Simulation summary

Task: estimate the r2SCAN meta-GGA result for sanmartinite (ZnWO4).
Answer: energy above hull 0.0 meV/atom, cohesive energy 5.61 eV/atom, density 7.91 g/cm³ and formation energy with spin-orbit coupling -2.131 eV/atom
In the lab, it shows a density of 7.87 g/cm³ and a formation enthalpy of -1231 kJ/mol (298 K, Kubaschewski's thermochemical tables).

Task: estimate the r2SCAN meta-GGA result for the La-Mg-Cu-Al compound LaMgCu4Al2 [R-3m].
Answer: wavelength (dip in reflectance) 440 nm and reflectance (dip in reflectance) 46 %

Task: estimate the r2SCAN meta-GGA result for Mg2NiH4 [C2/c].
Answer: mean longitudinal polar phonon 40 meV

Q: What does r2SCAN meta-GGA give for the Cr-Rh-Pt compound CrRh6Pt [P4/mmm]?
A: The density of states within about 0.2 eV of the Fermi level is 1.036 states/eV per atom, the spin polarisation near the Fermi level is 21.10 %, the shear modulus (Hill average) is 145.9 GPa, the Young's modulus (Hill average) is 366.4 GPa, the elastic constant C11 is 391.2 GPa and the elastic constant C12 is 188.9 GPa.

Q: What does r2SCAN meta-GGA give for a small hole polaron in columbite-type ZnV2O6?
A: The trapping energy is 0.33 eV, the level above valence band is 1.13 eV, the distortion energy is 0.80 eV and the hopping barrier is 0.18 eV.

Task: estimate the r2SCAN meta-GGA result for the Pd-Ag compound Pd2Ag [I4/mmm].
Answer: bulk modulus 154 GPa

Task: estimate the r2SCAN meta-GGA result for the Pt-Cu compound Pt4Cu [R-3m].
Answer: interband ε2 (0.5 eV) 111, interband ε2 (0.75 eV) 62, interband ε2 (1 eV) 46, interband ε2 (1.25 eV) 34, interband ε2 (1.5 eV) 26 and interband ε2 (2 eV) 20

Task: estimate the r2SCAN+rVV10 with HSE06 band edges result for Fm-3m CaF2(111) on R-3m NaTmS2(0001) (remark: 4f levels left out).
Answer: valence offset (film less substrate) -5.00 eV and conduction offset (film less substrate) 1.33 eV

Task: estimate the r2SCAN+rVV10 result for a film of BaF2 (110) on ScAlO3 (001).
Answer: work of separation 0.886 J/m², shortest distance across 1.98 Å and interface dipole -2.88 eV

Task: estimate the r2SCAN meta-GGA result for the (11-22) surface of SrPdWO6 [P312] (ending in O over 2 O).
Answer: surface energy 1.00 J/m²

Task: estimate the r2SCAN meta-GGA result for the calcium gallium nitride Ca7Ga3N2 [Cmmm].
Answer: resistivity times mean free path along worst axis 41.9 ×10⁻¹⁶ Ω m²

Task: estimate the DFT (PBEsol) result for CdPb2SSe2 [Cmc21].
Answer: elastic Debye temperature 181.1 K

Task: estimate the a photodiode's simulation (drift-diffusion, with HSE06's gap and AMSET on r2SCAN's bands) result for phenacite-type Ge3N4 (remark: for evenly absorbed light, since the calculation absorbs none).
Answer: photodiode bandwidth 1.07 GHz and saturation current density 172.8 A/cm²

Task: estimate the r2SCAN meta-GGA result for TiVCP [P-6m2].
Answer: unscreened plasma energy of free electrons 2.18 eV, lowest plasmon 21.60 eV, sunlight absorbed by an opaque piece 45 %, daylight through a 10 nm film 26 %, width of hyperbolic range 0.00 eV and mean interband ε2 from 800 to 2500 nm 42

Task: estimate the r2SCAN+rVV10 result for Cu2GaTe2Se [Cc].
Answer: elastic constant (C11) 103 GPa, elastic constant (C12) 49.5 GPa, elastic constant (C13) 44.6 GPa, elastic constant (C22) 104 GPa, elastic constant (C23) 42.1 GPa and elastic constant (C33) 102 GPa

Task: estimate the r2SCAN meta-GGA result for La2ScIn [I4/mmm].
Answer: quadrupole coupling size (Sc) 4.81 MHz, highest NQR line (Sc) 1.03 MHz, field gradient Vzz (In) 2.84 ×10²¹ V/m², field gradient's asymmetry (In) 0.00, quadrupole coupling size (In) 52.9 MHz and highest NQR line (In) 8.82 MHz